DFT results

[r²SCAN] Ca₈Zn₄Ge₅Si₃O₂₈ in P1: per-atom electron population of the occupied Si(3p) states = 0.9, occupied Si 3p band center relative to the valence band maximum = -3.91 eV, per-atom electron population of the occupied O(2p) states = 5.2, occupied O 2p band center relative to the valence band maximum = -2.26 eV
[DD-r2SCANH] Cd₂MgSe₃ in Imm2: calculated Eg = 2.68 eV
[r2SCAN+rVV10] film of tetragonal MoO₂(101) on rhombohedral CaPdF₆(011̄2): shortest interfacial contact distance = 1.85 Å, interface dipole Δ = -3.57 eV
[rVV10] C18H8N4O2 in C2/m, -1% uniaxial strain along [100]: atomic volume = 9.6 A^3/atom; vs observed: unstrained C18H8N4O2 (C2/m): volume = 10.04 Å³/atom (296 K, diffraction)
[r²SCAN] (101) ThCr2Si2-type PrNi₂As₂ surface, top layer As, then Ni: outward relaxation of surface As atoms relative to the slab center = 0.03 Å
[r2SCAN+rVV10] film of orthorhombic Cu₃Ge(001) on tetragonal ThOS(001) (remark: this method failed a lab check: work of separation): work of interfacial separation = 1.03 J/m2
[r²SCAN] Rh₅Si₃ in Pbam: Rh 4d projected DOS at the Fermi level (states/eV per Rh atom) = 0.66, Si 3p projected DOS at the Fermi level (states/eV per Si atom) = 0.16
[r²SCAN] BaPd2Ga in P63/mmc: atomic volume = 23.7 A^3/atom
[r²SCAN] strontium indate in Fd3̄m: highest longitudinal-optic (LO) polar mode frequency = 561 cm^-1
[r2SCAN+rVV10] SrCaMg₂Bi₄ in I4mm: main component Vzz of the EFG tensor at Sr = 0.65 ×10²¹ V/m², η of the EFG at Sr = 0.00, magnitude of the Sr quadrupole coupling constant = 4.82 MHz, Sr NQR frequency ν_NQR (highest line) = 0.804 MHz, main component Vzz of the EFG tensor at Ca = 0.23 ×10²¹ V/m², η of the EFG at Ca = 0.00
[r²SCAN] cubic yttrium oxyfluoride in F4̄3m: high-frequency dielectric constant = 3.33, ionic contribution to the dielectric constant = 10.1, index of refraction = 1.83, linear birefringence = 0.000, sub-bandgap reflectance = 0.085, high-frequency polarizability α∞ = 4.07 Å³ per formula unit; vs observed: YOF (orthorhombic): refractive index = 1.76 (at 589 nm)
[HSE06] Li2SrSnSe4 in I-42m: calculated smallest direct band-gap energy Eg,dir = 2.61 eV, calculated SOC-corrected band gap = 2.60 eV, calculated SOC-corrected minimum direct gap = 2.60 eV
[HSE06] RbNaIrF₆ in P312: lowest ω_opt(Γ) (< 0 if imaginary) = -96.37 cm^-1
[r2SCAN+rVV10] Ba2BiFeSe5 in Pnma: conduction-band density-of-states effective mass = 3.2 m₀, electron effective density of states (Nc) at 300 K = 1.4e+20 per cm³, spacing of the two lowest conduction bands in the spin channel of the CBM = 0.00 eV, hole effective mass = 10 m₀, density-of-states mass md* for holes = 8.3 m₀, valence band effective density of states Nv at 300 K = 6e+20 per cm³
[PET-OMat-S (machine-learned potential)] NiB4 in R-3m: bulk modulus B0 = 241 GPa
[r2SCAN+rVV10] Hf2SnPtTe8 in P3m1: average DOS within approximately ±0.4 eV of the Fermi level = 0.271 states/eV per atom